First-principles data

Within MACE-MPA-0 (machine-learned potential), Mg2Sc2Ni [I4/mmm] (under biaxial strain of +1% in the (001) plane) (remark: without LO-TO splitting) is found to have a top zone-centre optical mode of 242 cm-1. Li3As [P63/mmc] was studied in r²SCAN (remark: without LO-TO splitting), where its top zone-centre optical mode equals 471 cm-1. NiMnO2(OH) [Cmc21] was studied in r²SCAN (remark: without LO-TO splitting), where its top zone-centre optical mode equals 2972 cm-1. Within r²SCAN, ZrGeO4 [I41/a] (remark: without LO-TO splitting) is found to have a top zone-centre optical mode of 794 cm-1. Experiment gives it a highest zone-centre phonon of 802 cm⁻¹ (powder, Raman spectroscopy). spinel Li2MoO4 was studied in PBEsol (remark: without LO-TO splitting), where its top zone-centre optical mode equals 891 cm-1. Within r²SCAN, purple plague (AuAl2) [Fm-3m] (+2.4% biaxial strain parallel to (001), zero out-of-plane strain) (remark: without LO-TO splitting) is found to have a top zone-centre optical mode of 250 cm-1. Within PET-OMat-S (machine-learned potential), NbTaV2C4 [C2/m] (remark: without LO-TO splitting) is found to have a top zone-centre optical mode of 673 cm-1. KTbS2 [R-3m] was studied in r²SCAN+rVV10 (remark: without LO-TO splitting), where its top zone-centre optical mode equals 278 cm-1. Within r²SCAN, HfZrO4 [Cmmm] (under biaxial strain of +1% in the (100) plane) (remark: without LO-TO splitting) is found to have a top zone-centre optical mode of 781 cm-1. MgSeO4 [I-4] was studied in r²SCAN (remark: without LO-TO splitting), where its top zone-centre optical mode equals 912 cm-1. Ca(BF4)2 [C2/m] was studied in r²SCAN+rVV10 (remark: has imaginary modes; without LO-TO splitting), where its top zone-centre optical mode equals 1059 cm-1. MgSc2Ir [P4/mmm] was studied in HSE06 (remark: without LO-TO splitting), where its top zone-centre optical mode equals 283 cm-1.